{"formula": "orthorhombic HfFeB₂ (hafnium iron boride)", "sg": "Pnma, no. 62", "xc": "r²SCAN", "energy above hull [meV/atom]": 159, "cohesive energy [eV/atom]": 6.50, "states at Fermi level [per eV per atom]": 0.30, "unenhanced Sommerfeld coefficient [mJ/(mol K²)]": 2.80, "density [g/cm³]": 10.22, "formation energy with spin-orbit coupling [eV/atom]": -0.644}
{"formula": "rhombohedral Zr₈C₅ (zirconium carbide)", "sg": "R3̄m, no. 166", "xc": "r²SCAN", "energy above hull [meV/atom]": 26, "cohesive energy [eV/atom]": 7.26, "states at Fermi level [per eV per atom]": 0.30, "unenhanced Sommerfeld coefficient [mJ/(mol K²)]": 9.2, "density [g/cm³]": 6.27}
{"formula": "Ca2PtZn", "sg": "P21/m", "xc": "r²SCAN", "energy above hull [meV/atom]": 0.0, "cohesive energy [eV/atom]": 3.54, "states at Fermi level [per eV per atom]": 0.53, "unenhanced Sommerfeld coefficient [mJ/(mol K²)]": 5.00, "density [g/cm³]": 5.81, "formation energy with spin-orbit coupling [eV/atom]": -0.689}
{"formula": "orthorhombic intermetallic YAgAu", "sg": "Cmcm, no. 63", "xc": "r²SCAN", "energy above hull [meV/atom]": 0.0, "cohesive energy [eV/atom]": 4.12, "states at Fermi level [per eV per atom]": 0.36, "unenhanced Sommerfeld coefficient [mJ/(mol K²)]": 2.58, "density [g/cm³]": 10.36, "formation energy with spin-orbit coupling [eV/atom]": -0.663}
{"formula": "rhombohedral intermetallic BaIn₂Sn₉", "sg": "R3̄m, no. 166", "xc": "r²SCAN", "energy above hull [meV/atom]": 215, "cohesive energy [eV/atom]": 2.99, "states at Fermi level [per eV per atom]": 0.51, "unenhanced Sommerfeld coefficient [mJ/(mol K²)]": 14.5, "density [g/cm³]": 6.48, "formation energy with spin-orbit coupling [eV/atom]": 0.024}
{"formula": "chalcopyrite TlCuS₂", "xc": "r²SCAN", "energy above hull [meV/atom]": 1, "cohesive energy [eV/atom]": 3.29, "states at Fermi level [per eV per atom]": 0.017, "unenhanced Sommerfeld coefficient [mJ/(mol K²)]": 0.16, "density [g/cm³]": 6.19, "formation energy with spin-orbit coupling [eV/atom]": -0.312, "expt.": "density = 6.32 g/cm³ (chalcopyrite), formation enthalpy = -93.59 kJ/mol (298 K, EMF with Cu4RbCl3I2 solid electrolyte)"}
{"formula": "orthorhombic intermetallic La₃Ga₈Al₃", "sg": "Immm, no. 71", "xc": "r²SCAN", "energy above hull [meV/atom]": 44, "cohesive energy [eV/atom]": 3.78, "states at Fermi level [per eV per atom]": 0.27, "unenhanced Sommerfeld coefficient [mJ/(mol K²)]": 9.1, "density [g/cm³]": 6.16}
{"formula": "rhombohedral intermetallic Sc₄PtCu₂Ag", "sg": "R3̄m, no. 166", "xc": "r²SCAN", "energy above hull [meV/atom]": 17, "cohesive energy [eV/atom]": 4.60, "states at Fermi level [per eV per atom]": 0.63, "unenhanced Sommerfeld coefficient [mJ/(mol K²)]": 11.84, "density [g/cm³]": 7.07, "formation energy with spin-orbit coupling [eV/atom]": -0.548}
{"formula": "tetragonal Ca₂LaTi₂O₇ (calcium lanthanum titanium oxide)", "sg": "I4/mmm, no. 139", "xc": "r2SCAN+U", "energy above hull [meV/atom]": 52, "states at Fermi level [per eV per atom]": 0.08, "unenhanced Sommerfeld coefficient [mJ/(mol K²)]": 2.3, "density [g/cm³]": 4.75}
{"formula": "orthorhombic La₂NiB₁₀ (lanthanum nickel boride)", "sg": "Pbam, no. 55", "xc": "r²SCAN", "energy above hull [meV/atom]": 0.0, "cohesive energy [eV/atom]": 6.35, "states at Fermi level [per eV per atom]": 0.17, "unenhanced Sommerfeld coefficient [mJ/(mol K²)]": 5.3, "density [g/cm³]": 5.45}
{"formula": "monoclinic Ce₂TaReN₆ (cerium tantalum rhenium nitride)", "sg": "P2₁/c, no. 14", "xc": "r²SCAN", "energy above hull [meV/atom]": 22, "cohesive energy [eV/atom]": 6.45, "states at Fermi level [per eV per atom]": 0.57, "unenhanced Sommerfeld coefficient [mJ/(mol K²)]": 13.5, "density [g/cm³]": 9.92, "formation energy with spin-orbit coupling [eV/atom]": -1.226}
{"formula": "tetragonal intermetallic La₂MgIr₄Ga₃", "sg": "P4̄m2, no. 115", "xc": "r²SCAN", "energy above hull [meV/atom]": 0.0, "cohesive energy [eV/atom]": 5.43, "states at Fermi level [per eV per atom]": 0.41, "unenhanced Sommerfeld coefficient [mJ/(mol K²)]": 9.8, "density [g/cm³]": 11.08, "formation energy with spin-orbit coupling [eV/atom]": -0.747}
{"formula": "tetragonal ScPd₇As₂ (scandium palladium arsenide)", "sg": "I4/mmm, no. 139", "xc": "r²SCAN", "energy above hull [meV/atom]": 23, "cohesive energy [eV/atom]": 4.45, "states at Fermi level [per eV per atom]": 0.40, "unenhanced Sommerfeld coefficient [mJ/(mol K²)]": 9.5, "density [g/cm³]": 9.57}
{"formula": "La3Ga2Sn3", "sg": "Cmcm", "xc": "r²SCAN", "energy above hull [meV/atom]": 14, "cohesive energy [eV/atom]": 4.23, "states at Fermi level [per eV per atom]": 0.32, "unenhanced Sommerfeld coefficient [mJ/(mol K²)]": 6.08, "density [g/cm³]": 6.89, "formation energy with spin-orbit coupling [eV/atom]": -0.827}
{"formula": "hexagonal Zr₂Sb (zirconium antimonide)", "sg": "P6̄2m, no. 189", "xc": "r²SCAN", "energy above hull [meV/atom]": 45, "cohesive energy [eV/atom]": 5.34, "states at Fermi level [per eV per atom]": 1.01, "unenhanced Sommerfeld coefficient [mJ/(mol K²)]": 7.14, "density [g/cm³]": 7.38, "formation energy with spin-orbit coupling [eV/atom]": -0.700}
{"formula": "orthorhombic Ni₂RhB (nickel rhodium boride)", "sg": "Cmcm, no. 63", "xc": "r²SCAN", "energy above hull [meV/atom]": 16, "cohesive energy [eV/atom]": 5.46, "states at Fermi level [per eV per atom]": 0.84, "unenhanced Sommerfeld coefficient [mJ/(mol K²)]": 7.88, "density [g/cm³]": 9.54}
{"formula": "monoclinic AgCuS₄ (silver copper sulfide)", "sg": "P2/c, no. 13", "xc": "r²SCAN", "energy above hull [meV/atom]": 57, "cohesive energy [eV/atom]": 3.18, "states at Fermi level [per eV per atom]": 0.05, "unenhanced Sommerfeld coefficient [mJ/(mol K²)]": 0.66, "density [g/cm³]": 4.27}
{"formula": "hexagonal intermetallic BaAg₅", "sg": "P6/mmm, no. 191", "xc": "r²SCAN", "energy above hull [meV/atom]": 0.0, "cohesive energy [eV/atom]": 2.89, "states at Fermi level [per eV per atom]": 0.55, "unenhanced Sommerfeld coefficient [mJ/(mol K²)]": 7.86, "density [g/cm³]": 8.25}
{"formula": "monoclinic Ag₃ThI₂Cl₆", "sg": "C2/m, no. 12", "xc": "r2SCAN+rVV10", "energy above hull [meV/atom]": 78, "cohesive energy [eV/atom]": 3.49, "states at Fermi level [per eV per atom]": 0.57, "unenhanced Sommerfeld coefficient [mJ/(mol K²)]": 16.1, "density [g/cm³]": 4.97, "formation energy with spin-orbit coupling [eV/atom]": -1.268}
{"formula": "SrMg4Ir", "sg": "Pmma", "xc": "r²SCAN", "energy above hull [meV/atom]": 8, "cohesive energy [eV/atom]": 2.88, "states at Fermi level [per eV per atom]": 0.48, "unenhanced Sommerfeld coefficient [mJ/(mol K²)]": 6.84, "density [g/cm³]": 4.27, "formation energy with spin-orbit coupling [eV/atom]": -0.247}
{"formula": "orthorhombic intermetallic Ni₂IrZn", "sg": "Pmm2, no. 25", "xc": "r²SCAN", "energy above hull [meV/atom]": 34, "cohesive energy [eV/atom]": 4.58, "states at Fermi level [per eV per atom]": 0.98, "unenhanced Sommerfeld coefficient [mJ/(mol K²)]": 9.28, "density [g/cm³]": 12.89, "formation energy with spin-orbit coupling [eV/atom]": -0.118}
{"formula": "tetragonal intermetallic Sc₅CuIn₄", "sg": "P4/mmm, no. 123", "xc": "r²SCAN", "energy above hull [meV/atom]": 17, "cohesive energy [eV/atom]": 3.86, "states at Fermi level [per eV per atom]": 0.58, "unenhanced Sommerfeld coefficient [mJ/(mol K²)]": 13.6, "density [g/cm³]": 5.83}
{"formula": "orthorhombic intermetallic Mg₆AgIn₅", "sg": "Cmmm, no. 65", "xc": "r²SCAN", "energy above hull [meV/atom]": 14, "cohesive energy [eV/atom]": 2.23, "states at Fermi level [per eV per atom]": 0.36, "unenhanced Sommerfeld coefficient [mJ/(mol K²)]": 10.3, "density [g/cm³]": 5.24}
{"formula": "monoclinic Hf₂ZnAs (hafnium zinc arsenide)", "sg": "P2₁/m, no. 11", "xc": "r²SCAN", "energy above hull [meV/atom]": 62, "cohesive energy [eV/atom]": 4.95, "states at Fermi level [per eV per atom]": 0.43, "unenhanced Sommerfeld coefficient [mJ/(mol K²)]": 4.08, "density [g/cm³]": 11.57, "formation energy with spin-orbit coupling [eV/atom]": -0.684}